Simulation summary

According to DFT (r2SCAN), Ta3V3Pt2 (R32, #155) has a quadrupole coupling size (V) of 1.65 MHz and a highest NQR line (V) of 0.348 MHz.

According to DFT (r2SCAN), AgAuO2 (I4_122, #98) has an interband ε2 (0.5 eV) of 22, an interband ε2 (0.75 eV) of 20, an interband ε2 (1 eV) of 19, an interband ε2 (1.25 eV) of 7.3, an interband ε2 (1.5 eV) of 6.7 and an interband ε2 (2 eV) of 4.9.

According to DFT (r2SCAN), GdCu2Sn2 (P4/nmm, #129) has an electrons per atom (filled shells, Sn 5s) of 1.4, a band centre from the Fermi level (filled shells, Sn 5s) of -7.84 eV, an electrons per atom (filled shells, Sn 5p) of 3.1 and a band centre from the Fermi level (filled shells, Sn 5p) of -3.21 eV.

As measured, ZrO2 (monoclinic, P21/c) has a smallest direct gap of 5.3 eV (electron energy loss spectroscopy). According to hybrid DFT (HSE06), ZrO2 (P4/n, #85) has a calculated least direct gap of 5.22 eV.

At the HSE06 + spin-orbit coupling level, hole carriers in Ba3SrMo4O16 (P1, #1) (remark: The holes are so heavy that they may hop rather than move in bands, which the calculation assumes) shows a Seebeck coefficient at 300 K (doping 1e+18 per cm³) of 743 μV/K, a Seebeck coefficient at 300 K (doping 1e+19 per cm³) of 545 μV/K, a Seebeck coefficient at 300 K (doping 1e+20 per cm³) of 348 μV/K and a Seebeck coefficient at 300 K (doping 1e+21 per cm³) of 160 μV/K.

At the DFT (r2SCAN) level, MgHfIr2 (P4/mmm, #123) shows an electrons per atom (filled shells, Hf 5d) of 3.0, a band centre from the Fermi level (filled shells, Hf 5d) of -3.79 eV, an electrons per atom (filled shells, Ir 5d) of 8.2 and a band centre from the Fermi level (filled shells, Ir 5d) of -3.26 eV.

At the r2SCAN+rVV10 level, the (001) surface of KAgSe (P4/nmm) (ending in K over Se) shows a surface energy of 0.25 J/m2.

According to DFT (r2SCAN), KAlF4 (P4/mbm, #127) has an electrons per atom (filled shells, K 3p) of 6.0, a band centre from the valence band top (filled shells, K 3p) of -9.52 eV, an electrons per atom (filled shells, Al 3p) of 0.5, a band centre from the valence band top (filled shells, Al 3p) of -3.42 eV, an electrons per atom (filled shells, F 2p) of 5.7 and a band centre from the valence band top (filled shells, F 2p) of -1.64 eV.

According to SevenNet-l3i5 (machine-learned potential), Au2CdGeTe4 (I-4, #82) has a formation energy of -0.17 eV/atom.

At the r2SCAN+U level, CoV2O6·4H2O (C2/c, #15) shows a quadrupole coupling size (V) of 4.78 MHz and a highest NQR line (V) of 1.02 MHz.

At the PET-OMAD-S (machine-learned potential) level, WP2 (Cmc21) (-1% biaxial strain in the (001) plane) shows a lowest optical phonon at the zone centre (negative if imaginary) of 153.9 cm⁻¹.

According to DFT (r2SCAN), Li3VO4·6H2O (R3, #146) has a bulk modulus of 43 GPa.